[PBEsol+DMFT] CoZr2 [I4/mcm, no. 140]: electronic specific heat coefficient = 8.979 mJ/(mol K²); vs experiment: Sommerfeld coefficient = 27.99 mJ/(mol K²) (at a low temperature, by calorimetry)
[PBEsol+DMFT] Fe7SnAl4 [P-3m1], on the lattice of Fe7GaAl4: electronic specific heat coefficient = 130.7 mJ/(mol K²)
[PBEsol+DMFT] Al4Mn8TiTa3 [Pm-3m, no. 221]: electronic specific heat coefficient = 144.10 mJ/(mol K²)
[PBEsol+DMFT] Cr2WTa [Fm-3m, no. 225]: electronic specific heat coefficient = 6.004 mJ/(mol K²)
[PBEsol+DMFT] Pd3Si4 [C2/m, no. 12], +1% biaxial strain in the (100) plane: electronic specific heat coefficient = 5.236 mJ/(mol K²)
[PBEsol+DMFT] Cd3Ni2 [P-3m1, no. 164]: electronic specific heat coefficient = 8.730 mJ/(mol K²)
[PBEsol+DMFT] Mg2ZrTi, (110) film, about 8 Å thick, with Li for the outermost Mg: electronic specific heat coefficient = 17.172 mJ/(mol K²)
[PBEsol+DMFT] ZnNi2Sc3 [P4/mmm, no. 123]: electronic specific heat coefficient = 11.274 mJ/(mol K²)